GGA-PBEsol gives LiZnGe (space group P6_3mc, hexagonal) a room-temperature resistivity of 23.5 μΩ cm. rev-vdW-DF2 gives 1T-NbSe2 (-2% (0001) biaxial strain) a wavenumber of the lowest-lying optical phonon at the Brillouin zone centre (negative if imaginary) of 145.5 cm^-1. r2SCAN meta-GGA gives TiF4 (space group I-4, tetragonal) a net magnetization of 0.00 Bohr magnetons per atom. PBE+D3(BJ) gives a nanosheet of BiSbSe2Te (space group P2/m, monoclinic) (2 monolayers) an energy of cleavage of 0.41 J/m2. As measured, unstrained MgBe2N2 (P-3m1) has a = 2.955, c = 5.088 Å (diffraction). GGA-PBEsol gives MgBe2N2 (space group P-3m1, trigonal) (under uniaxial strain of +0.5% in the [0001] direction) a cell length a of 2.947 angstrom, a cell parameter along the c axis of 5.106 angstrom, a density of 3.041 g/cm3, a mean nearest-neighbor separation of 1.857 angstrom, a shortest Be–neighbor distance in the first coordination shell of 1.768 angstrom and a distance from Be to its farthest first-shell neighbor of 1.799 angstrom. GGA-PBE gives TiSi3C4 (space group P-4m2, tetragonal) (-1% (001) biaxial strain) a reciprocal of the direction-averaged inverse hole effective mass of 0.648 m_0, a strain-induced change in total energy of 2.737 meV per atom and a ⟨σ∥⟩ (tension positive) of -3.686 GPa. Experiment gives unstrained Zr2N2S (P-3m1) a volume of 14.43 Å³/atom (diffraction). r2SCAN meta-GGA predicts that Zr2N2S (space group P-3m1, trigonal) (+1.5% (0001) biaxial strain) has a volume of 14.9 Å³ per atom. r2SCAN meta-GGA predicts that Cs2Pt (space group P6_3/mmc, hexagonal) (remark: without LO-TO splitting) has a highest optical phonon frequency at Γ of 81 cm^-1. Experiment gives CdTe (F-43m) a formation enthalpy of -24.3 kcal/mol, or -0.527 eV/atom (sphalerite). r2SCAN meta-GGA predicts that zinc-blende CdTe has an enthalpy of formation of -0.57 eV/atom. GGA-PBEsol gives BaPd2P2 (space group I4/mmm, tetragonal) (remark: doubtful) a cell parameter along the c axis of 9.799 angstrom. HSEsol gives chalcopyrite ZnSnP2 a volume of 22.2 Å³ per atom. r2SCAN meta-GGA predicts that LaMgPt(10-10) (space group P-62m, hexagonal) has a specific surface energy of 1.04 J/m2. r2SCAN meta-GGA gives TiTeSe (space group P2_1/m, monoclinic) a lowest plasma frequency ωp along any direction of 0.53 eV, an ωp (maximum over directions) of 2.07 eV, a vF (rms) of 3.30 10⁵ m/s, a resistivity × mean free path (ρλ) of 69.4 10⁻¹⁶ Ω m², a (ρλ)_min (best transport axis) of 49.4 10⁻¹⁶ Ω m² and a resistivity–mean free path product along the least favorable axis of 329.0 10⁻¹⁶ Ω m². r2SCAN linear response gives CaCrO2 (space group P4/mmm, tetragonal) a magnon bandwidth from linear-response theory of 180 meV, a linear-response Curie–Weiss temperature ΘCW of -1228 K and a magnon velocity vm calculated by the linear-response method of 72.6 km/s. r2SCAN meta-GGA gives Ca2PdTiO6 (space group P2_1/m, monoclinic) an ε_inf of 8.13, a minimum optical phonon frequency at q = 0 of 108 cm^-1, a max. Gamma-point phonon frequency (incl. LO/TO splitting) of 764 cm^-1 and a mean polar phonon frequency of 144 cm^-1. r2SCAN meta-GGA predicts that C14 HfAl2 has an enthalpy of formation of -0.51 eV/atom. r2SCAN+U gives FeO(OH) (space group I4_1md, tetragonal) a maximum altermagnetic splitting ΔE_max of 0.41 eV, an average AM spin splitting of 0.071 eV and an energy by which the lowest altermagnetic ordering is favored over its best non-AM competitor of 19.3 meV per magnetic atom. GGA-PBEsol predicts that AlRu (space group P63/mmc) (on the lattice of AlCu) has a single-crystal elastic constant C13 of 160.9 GPa, a single-crystal elastic constant C33 of 398.2 GPa, a single-crystal elastic constant C44 of 109.4 GPa, a direction-averaged ωp of 7.618 eV, a basal-plane Drude plasma energy ħω_p of 5.391 eV and a c-axis Drude plasma frequency of 10.77 eV. r2SCAN meta-GGA gives La2NbReN6 (space group R3, rhombohedral) a density of 8.09 g/cm3 and a cohesive energy per atom of 6.22 eV/atom. In the lab, BeTe (F-43m) shows a density of 5.1 g/cm³ (zincblende) and a cohesive energy of 661 kJ/mol (heats of formation). r2SCAN+rVV10 predicts that BeTe (space group F-43m, cubic) has a density of 5.06 g/cm3, a signed distance to the hull of all other phases (positive above) of -461 meV per atom and a cohesive energy per atom of 3.66 eV/atom. r2SCAN meta-GGA predicts that Lu3AcIr4 (space group P4/mmm, tetragonal) has a density of 15.73 g/cm3, a cohesive energy per atom of 6.45 eV/atom and a D(EF) of 0.351 per eV per atom. r2SCAN meta-GGA predicts that V3AlC (space group Pm-3m) has a density of 5.03 g/cm3 and a cohesive energy per atom of 5.39 eV/atom. mBJ predicts that ordered CaIn0.5Ga1.5P2 (space group P3m1, trigonal) has a mBJ-calculated energy gap Eg of 0.56 eV. r2SCAN meta-GGA predicts that TiTaGe2 (space group R-3m, rhombohedral) has a Debye temperature from elastic wave velocities of 333.8 K. r2SCAN meta-GGA predicts that Na2CdZnF6 (space group P21/c) has an enthalpy of formation of -2.69 eV/atom. rev-vdW-DF2 predicts that SbBO3 (space group R3c) has a density of 4.48 g/cm3 and a signed distance to the hull of all other phases (positive above) of 62 meV per atom. GGA-PBEsol predicts that ordered Sc0.5Al0.5N (space group P-4m2, tetragonal) (-2.4% (001) biaxial strain) (remark: without LO-TO splitting) has a highest optical phonon frequency at Γ of 686 cm^-1. r2SCAN+rVV10 gives K2Ra2V3F12 (space group I4/mmm, tetragonal) an enthalpy of formation of -3.45 eV/atom. PET-OMAD-S (machine-learned potential) gives CuZr (space group Cm, monoclinic) (+1.5% (010) biaxial strain) a volume of 17.1 Å³ per atom. GGA-PBEsol predicts that calcite-type CdCO3 has a single-crystal elastic constant C44 of 34.94 GPa, a Poisson's ratio νH in the Hill approximation of 0.347, a longitudinal sound velocity vl (polycrystalline) of 5.485 km/s, an isotropic aggregate VS of 2.652 km/s and a Debye temperature from elastic wave velocities of 393.3 K. revPBE gives MoSi2-type Ti2Pd (+0.75% (001) biaxial strain) a DOS within ~0.2 eV of EF of 0.672 states/eV per atom, a mean carrier speed at the Fermi energy of 3.955 10⁵ m/s, a strain-induced change in total energy of 0.866 meV per atom and a ⟨σ∥⟩ (tension positive) of 1.221 GPa. PBE+D3(BJ) gives a nanosheet of YCI (space group C2/m, monoclinic) (number of layers: 1) an energy of cleavage of 0.28 J/m2.